DFT results

[DFT (r2SCAN)] Pt6AsS11 (space group P2/m): volume = 22 Å³ per atom
[DFT (r2SCAN)] Y2CuGe3 (space group Fmmm, #69): volume = 20 Å³ per atom
[DFT (r2SCAN)] CsLi2Cl2I (space group P21/m, #11): volume = 32 Å³ per atom
[BEEF-vdW] α-O (space group C2/m), started as C2/m: volume = 18 Å³ per atom
[DFT (r2SCAN)] TiIrRh (space group P2/m, #10), 1 + 1 superlattice: volume = 14 Å³ per atom
[DFT (PBEsol)] Li2HPS4 (space group P1, #1): volume = 18 Å³ per atom
[DFT (r2SCAN)] rock-salt CdS (space group Fm-3m): volume = 20 Å³ per atom; vs expt.: CdS (F-43m): volume = 24.81 Å³/atom (diffraction)
[DFT (PBEsol)] NaCd2AlSe4 (space group I-4), at 2 GPa: volume = 26 Å³ per atom
[DFT (PBEsol)] RhAg2F8 (space group C2/m): volume = 14 Å³ per atom
[DFT (r2SCAN)] Sc2ZrPd (space group P4/mmm), -0.5% biaxial strain in the (001) plane: volume = 21 Å³ per atom
[DFT (r2SCAN)] Mg3HgS4 (space group P-43m, #215): volume = 23 Å³ per atom
[DFT (r2SCAN)] Sr2NiCu (space group P63/mmc, #194): volume = 30 Å³ per atom